Reported measurements

PrH3C3O6 (R3m, hexagonal axes, 39 atoms per cell, 296 K, diffraction) by measurement -> unit cell volume 400 Å³
Zr9Ni2P4 (P4/mbm, Z = 2, 296 K, diffraction) by measurement -> unit cell volume 532 Å³
SiP2O7 (P21/c, Z = 4, diffraction) by measurement -> unit cell volume 435 Å³
SmMgIn (P-62m, Z = 3, single crystal, single-crystal X-ray diffraction) by measurement -> unit cell volume 236 Å³
DyCoSi (Pnma, Z = 4, single crystal, single-crystal X-ray diffraction) by measurement -> unit cell volume 202 Å³
CsAsH2O4 (Fdd2, 64 atoms per cell, diffraction) by measurement -> unit cell volume 1010 Å³
NdNiO3 (Pnma, 20 atoms per cell, diffraction) by measurement -> unit cell volume 220 Å³
V2CoH4O8 (Pnma, 60 atoms per cell, 293 K, diffraction) by measurement -> unit cell volume 705 Å³
Ba2V2Te2O11 (P21/m, Z = 2, 293 K, diffraction) by measurement -> unit cell volume 550 Å³
Co2AlHf (L2_1 (Heusler), Fm-3m, Z = 4) by measurement -> unit cell volume 217 Å³
Rb3V2Br9 (Cs3Cr2Cl9 type, P63/mmc, Z = 2, neutron powder diffraction) by measurement -> unit cell volume 870 Å³
PdSc2 (E9_3, Fd-3m, 96 atoms per cell) by measurement -> unit cell volume 1930 Å³